Simulation summary

MACE-MPA-0 (machine-learned potential) run on TlYbO2 [R-3m] (remark: doubtful: it relaxed to a cell whose proportions differ from the given one's by over 8%) finished: bulk modulus = 99 GPa
r²SCAN + spin-orbit coupling run on C16H6O8Pb2 [C2/m], conduction electrons finished: highest power factor over relaxation time (300 K) = 7.1 ×10¹⁰ W/(m K² s), highest power factor over relaxation time (600 K) = 15 ×10¹⁰ W/(m K² s), highest power factor over relaxation time (900 K) = 19 ×10¹⁰ W/(m K² s)
r2SCAN meta-GGA run on Ni3Sb2Te2 [C2/m] finished: unscreened plasma energy of free electrons = 4.57 eV, least unscreened plasma energy over polarisations = 3.20 eV, lowest plasmon = 17.63 eV, plasmonic quality −ε1/ε2 at 633 nm = 0.50, sunlight absorbed by an opaque piece = 35 %, daylight through a 10 nm film = 26 %
r²SCANh run on Ca3Sn2O7 [Cmc21] finished: calculated band gap = 4.43 eV
r²SCAN + spin-orbit coupling run on PtGeS3 [C2/m], holes finished: Seebeck coefficient at 900 K (doping 1e+18 per cm³) = 670 μV/K, Seebeck coefficient at 900 K (doping 1e+19 per cm³) = 476 μV/K, Seebeck coefficient at 900 K (doping 1e+20 per cm³) = 282 μV/K
HSE06 hybrid DFT run on Ta3Mo (1 0 0) [Pmma], 4.6 Å thin film (remark: doubtful: it includes the strain energy of another functional's geometry) finished: surface energy = 2.83 J/m²
HSE06 hybrid DFT run on delta-Pd2Al3 [P-3m1] (remark: doubtful: it includes the strain energy of another functional's geometry) finished: energy of formation = -0.92 eV per atom
r2SCAN meta-GGA run on Zr3PtAl3Ge2 [P-62m] finished: states at the Fermi level = 0.63 per eV per atom
r2SCAN meta-GGA run on La8RhGe5 [I-4] finished: resistivity times mean free path along worst axis = 188 ×10⁻¹⁶ Ω m², spin polarisation of current = -27 %
r²SCAN+rVV10 run on RbLiUS3 [Cmcm] finished: volume = 25.3 Å³ per atom
HSE06 + spin-orbit coupling run on Mg6ZrS8 [Fm-3m], electrons finished: highest power factor over relaxation time (300 K) = 28 ×10¹⁰ W/(m K² s), highest power factor over relaxation time (600 K) = 51 ×10¹⁰ W/(m K² s), highest power factor over relaxation time (900 K) = 66 ×10¹⁰ W/(m K² s)
r2SCAN meta-GGA run on CuTaO3F [P-1] finished: energy above hull = 51 meV/atom, cohesive energy = 5.94 eV/atom, density = 6.90 g/cm³, formation energy with spin-orbit coupling = -2.392 eV/atom
r2SCAN meta-GGA run on HfAu2Zn8 [Immm] finished: resistivity times mean free path along worst axis = 31.2 ×10⁻¹⁶ Ω m²
PBEsol ΔSCF, scaled to measurement run on K2LiLuH6 [Fm-3m] (remark: in a strongly distorted host) finished: estimated energy of Ce³⁺'s lowest 4f-5d absorption = 1.90 eV
r2SCAN meta-GGA run on SiO2 [Cc], -0.8% biaxial strain in the (010) plane finished: lowest optical phonon at the zone centre (negative if imaginary) = 46.28 cm⁻¹, mean electronic relative permittivity = 2.161, long-wavelength refractive index (mean over directions) = 1.470 [lab value: unstrained SiO2 (amorphous): electronic permittivity = 2.15 (high-frequency dielectric constant); unstrained SiO2 (tridymite, Cc): refractive index = 1.47 (at 589 nm, average over directions)]
r²SCAN+U run on CuMoF6 [I4/mmm] finished: electrons per atom (filled shells, Cu 3d) = 9.1, band centre from the valence band top (filled shells, Cu 3d) = -2.36 eV, electrons per atom (filled shells, Mo 4d) = 3.4, band centre from the valence band top (filled shells, Mo 4d) = -3.78 eV, electrons per atom (filled shells, F 2p) = 5.6, band centre from the valence band top (filled shells, F 2p) = -4.38 eV